Computed values

At the DFT-PBEsol level, Nb3AlN (space group Cmcm, no. 63) shows an elastic Debye temperature of 490.0 K.
According to DFT-HSE06, Y6Cu11O24 (space group P-1) has a calculated band gap of 1.17 eV.
At the DFT-r2SCAN level, Au5Cd8 (space group I-43m) shows a net moment of 0.00 μB per atom.
According to r2SCANh, GaWN3 (space group Cc, no. 9) has a calculated band gap of 2.97 eV.
At the DFT-r2SCAN level, ZnGaON (space group Pmc21, no. 26) shows a bulk modulus of 160 GPa.
According to DFT-r2SCAN, MgW2Ir3 (space group P4/mmm, no. 123) has an interband ε2 (0.5 eV) of 29, an interband ε2 (0.75 eV) of 23, an interband ε2 (1 eV) of 20, an interband ε2 (1.25 eV) of 25, an interband ε2 (1.5 eV) of 27 and an interband ε2 (2 eV) of 27.
At the DFT-PBEsol level, AgCoZnGa (space group F-43m, no. 216) (lattice parameters set to IrCoZnGa values) shows a density of states within about 0.2 eV of the Fermi level of 0.587 states/eV per atom, a mean Fermi velocity of 5.169 10⁵ m/s, a spin polarisation near the Fermi level of -18.78 % and a largest spin moment on one atom of 0.411 μB.
At the r2SCAN+rVV10 level, Ru2TeSe3 (space group Pm) shows a wavelength (dip in reflectance) of 530 nm and a reflectance (dip in reflectance) of 44 %.
At the SevenNet-0 (machine-learned potential) level, Hf3SiO (space group Cmcm, no. 63) shows a bulk modulus of 170 GPa.
According to r2SCAN, against HSE06's band edges, Ga on Sn's site in BaSnF6 (space group R-3) has a defect's deepest level, from the nearer band edge of 3.19 eV and a dopant acceptor level above the valence-band top of 3.19 eV.
According to PET-OMAD-S (machine-learned potential), YAgS2 (space group C2/m) has a lowest optical phonon at the zone centre (negative if imaginary) of 55.58 cm⁻¹.
At the DFT-r2SCAN level, La2Pt3AuZn4 (space group P-4m2, no. 115) shows a resistivity times mean free path along worst axis of 26.5 ×10⁻¹⁶ Ω m².
At the DFT-r2SCAN level, SrPd4Ga2Al (space group R-3m, no. 166) shows a volume of 18.1 Å³ per atom.
At the DFT-r2SCAN level, Cu2BeGeS4 (space group I-42m, no. 121) (at T = 300 K) shows a cubic forces at classical thermal displacements percent of harmonic of 19, a four phonon percent of heat carrying phonons scattering of 12 and a tunnelling percent of conductivity of 2.
According to r2SCAN+rVV10, K2LiSrCl5 (space group Cmc21, no. 36) has a mean electron mass of 0.86 electron masses.
At the DFT-r2SCAN level, Ti6TaFe5 (space group Immm, no. 71) shows a resistivity times mean free path along worst axis of 14.8 ×10⁻¹⁶ Ω m² and a spin polarisation of current of -22 %.
According to r2SCAN+rVV10 shifted to the HSE06 gap, Rb2AuH (space group Cmcm, no. 63) has a calculated onset above band gap of 0.95 eV, an onset of direct absorption at 10 per μm of 1.69 eV, a direct absorption at 589 nm of 13 per μm and an efficiency of an ideal solar cell 0.5 μm thick by direct absorption of 9.4 %.
At the DFT-HSE06 level, a ruthenium interstitial defect in 2H-WSe2 shows a zero phonon line (electron capture at charge +1) of 0.85 eV, a relaxation energy (electron capture at charge +1) of 0.11 eV, a mean phonon energy (electron capture at charge +1) of 24 meV, a lower bound on the Huang Rhys factor (electron capture at charge +1) of 4.8, a classical barrier to nonradiative capture (electron capture at charge +1) of 1.21 eV and an emission peak if radiative (electron capture at charge +1) of 0.74 eV.
According to r2SCAN+rVV10, a-Si38Zr2.9O14.2N45 (remark: a learned potential made the glass) has a harmonic heat capacity (500 K) of 0.888 J/(g K) and a harmonic heat capacity (600 K) of 0.951 J/(g K).
At the optB86b-vdW level, B20 MnSi (space group P213, no. 198) shows a volume of 11.4 Å³ per atom. Experimentally, MnSi (P213) has a volume of 11.82 Å³/atom (diffraction).
According to DFT-r2SCAN, SrCaZn2Ga2 (space group P-3m1) has an electrons per atom (filled shells, Zn 3d) of 10, a band centre from the Fermi level (filled shells, Zn 3d) of -7.30 eV, an electrons per atom (filled shells, Ga 4s) of 1.6, a band centre from the Fermi level (filled shells, Ga 4s) of -6.13 eV, an electrons per atom (filled shells, Ga 4p) of 3.4 and a band centre from the Fermi level (filled shells, Ga 4p) of -1.76 eV.
According to DFT-HSE06, RbCa2Ta3O10 (space group P4/mmm) has a calculated least direct gap of 4.10 eV and a calculated band gap with spin-orbit coupling of 3.67 eV.
According to DFT-r2SCAN, V4Zn5 (space group I4/mmm, no. 139) has a plasma frequency of 3.58 eV, a rms Fermi velocity of 3.56 ×10⁵ m/s, a resistivity times mean free path of 14.8 ×10⁻¹⁶ Ω m², a lowest plasma frequency of 2.74 eV, a highest plasma frequency of 4.84 eV and a resistivity times mean free path along best axis of 8.45 ×10⁻¹⁶ Ω m².
According to DFT-r2SCAN, AgCu3F7 (space group P-1, no. 2) has a vibrational free energy (50 K) of 44 meV/atom, a vibrational free energy (100 K) of 41 meV/atom, a vibrational free energy (200 K) of 25 meV/atom, a vibrational free energy (298 K) of 1 meV/atom, a vibrational free energy (600 K) of -116 meV/atom and a vibrational free energy (1000 K) of -328 meV/atom.